Simulation summary

D8m pentamolybdenum trisilicide was studied in r²SCAN, where its shear modulus equals 132 GPa and its Young's modulus equals 337 GPa. In experiments on Mo5Si3 (I4/mcm), the shear modulus is 126 GPa (single crystal, average of single-crystal elastic constants) and the Young's modulus is 323 GPa (single crystal, average of single-crystal elastic constants).

monoclinic SnCs2SeS2 (space group C2/m) was studied in r2SCAN+rVV10, where its shear modulus equals 6.7 GPa, its Young's modulus equals 17.7 GPa, its Poisson ratio equals 0.32, its density equals 3.98 g/cm³, its hydrostatic bulk modulus equals 15.9 GPa and its universal anisotropy index equals 3.9.

triclinic C24H14O4 (space group P-1) was studied in r2SCAN+rVV10, where its shear modulus equals 5.7 GPa, its Young's modulus equals 15.1 GPa, its Poisson ratio equals 0.32, its density equals 1.51 g/cm³, its hydrostatic bulk modulus equals 12.7 GPa and its universal anisotropy index equals 8.0.

In4Se3 (space group Pnnm) was studied in r²SCAN, where its shear modulus equals 16 GPa and its Young's modulus equals 41 GPa. As measured, it has a Young's modulus of 47 GPa (ultrasonic pulse-echo).

Within r²SCAN, triclinic Ba2PN3 (space group P-1) is found to have a shear modulus of 33.1 GPa, a Young's modulus of 87.3 GPa, a Poisson ratio of 0.32, a density of 5.58 g/cm³, a hydrostatic bulk modulus of 79.4 GPa and a universal anisotropy index of 2.0.

Within r2SCAN+rVV10, triclinic C6H5NO7PbS (space group P-1) is found to have a shear modulus of 9.8 GPa, a Young's modulus of 25.9 GPa, a Poisson ratio of 0.32, a density of 3.24 g/cm³, a hydrostatic bulk modulus of 21.8 GPa and a universal anisotropy index of 1.7.

La5Mo2O12 (space group P1) was studied in r2SCAN+U, where its shear modulus equals 50.8 GPa, its Young's modulus equals 135 GPa, its Poisson ratio equals 0.33, its density equals 6.07 g/cm³, its hydrostatic bulk modulus equals 135 GPa and its universal anisotropy index equals 0.16.

trigonal Zr3IBr7 (space group P3m1) was studied in r2SCAN+rVV10, where its shear modulus equals 11.8 GPa, its Young's modulus equals 29.5 GPa, its Poisson ratio equals 0.25, its density equals 4.81 g/cm³, its hydrostatic bulk modulus equals 15.9 GPa and its universal anisotropy index equals 5.5.

Within r²SCAN, NiPdAl (space group P4/nmm) is found to have a shear modulus of 30.4 GPa, a Young's modulus of 86.0 GPa, a Poisson ratio of 0.42, a density of 8.07 g/cm³, a hydrostatic bulk modulus of 169 GPa and a universal anisotropy index of 33.

monoclinic Al2Fe2SiTe2 (space group P2_1/m) was studied in r²SCAN, where its shear modulus equals 21 GPa and its Young's modulus equals 52 GPa.

orthorhombic Ce2Si7 (space group Cmmm) was studied in r²SCAN, where its shear modulus equals 63.9 GPa, its Young's modulus equals 158 GPa, its Poisson ratio equals 0.24, its density equals 5.10 g/cm³, its hydrostatic bulk modulus equals 97.9 GPa and its universal anisotropy index equals 0.71.

Within r²SCAN, rhombohedral Zn2Hf3Y2 (space group R3m) is found to have a shear modulus of 44.7 GPa, a Young's modulus of 113 GPa, a Poisson ratio of 0.27, a density of 8.95 g/cm³, a hydrostatic bulk modulus of 80.3 GPa and a universal anisotropy index of 0.55.

kesterite ZnCu2SiTe4 was studied in r²SCAN, where its shear modulus equals 28 GPa and its Young's modulus equals 73 GPa.

Within r2SCAN+rVV10, triclinic C10H9ClO2 (space group P-1) is found to have a shear modulus of 5.8 GPa, a Young's modulus of 15.4 GPa, a Poisson ratio of 0.32, a density of 1.53 g/cm³, a hydrostatic bulk modulus of 12.3 GPa and a universal anisotropy index of 7.2.

Within r²SCAN, tetragonal Pt2Pd2Sr2P3 (space group I-4m2) is found to have a shear modulus of 49.0 GPa, a Young's modulus of 129 GPa, a Poisson ratio of 0.32, a density of 8.50 g/cm³, a hydrostatic bulk modulus of 118 GPa and a universal anisotropy index of 0.06.

Within r²SCAN, Zn5TeSe4 (space group I-4m2) is found to have a shear modulus of 29 GPa and a Young's modulus of 75 GPa.

orthorhombic GaTi3N (space group Cmcm) was studied in r²SCAN, where its shear modulus equals 114 GPa and its Young's modulus equals 278 GPa.

trigonal ZnMgBaP2 (space group P3m1) was studied in r2SCAN+rVV10, where its shear modulus equals 42 GPa and its Young's modulus equals 102 GPa.

Within r2SCAN+rVV10, tetragonal C12H12Ag2N8Zn (space group P-42_1c) is found to have a shear modulus of 10.6 GPa, a Young's modulus of 27.6 GPa, a Poisson ratio of 0.30, a density of 2.40 g/cm³, a hydrostatic bulk modulus of 22.1 GPa and a universal anisotropy index of 0.56.

Within r²SCAN, orthorhombic Zn2RhLa (space group Cmcm) is found to have a shear modulus of 20.2 GPa, a Young's modulus of 55.6 GPa, a Poisson ratio of 0.38, a density of 7.89 g/cm³, a hydrostatic bulk modulus of 71.2 GPa and a universal anisotropy index of 8.2.

trigonal W4Ti3Si4N13 (space group P-3m1) was studied in r²SCAN, where its shear modulus equals 72 GPa and its Young's modulus equals 180 GPa.

Within r²SCAN, cubic Tc2VNb (space group Fm-3m) is found to have a shear modulus of 123 GPa and a Young's modulus of 318 GPa.

Within r²SCAN, tetragonal YBa3B24 (space group P4/mmm) is found to have a shear modulus of 125 GPa, a Young's modulus of 297 GPa, a Poisson ratio of 0.19, a density of 4.20 g/cm³, a hydrostatic bulk modulus of 159 GPa and a universal anisotropy index of 0.82.

Within r²SCAN, orthorhombic MnYSe3 (space group Pnma) is found to have a shear modulus of 29.0 GPa, a Young's modulus of 76.9 GPa, a Poisson ratio of 0.32, a density of 5.88 g/cm³, a hydrostatic bulk modulus of 71.1 GPa and a universal anisotropy index of 0.51.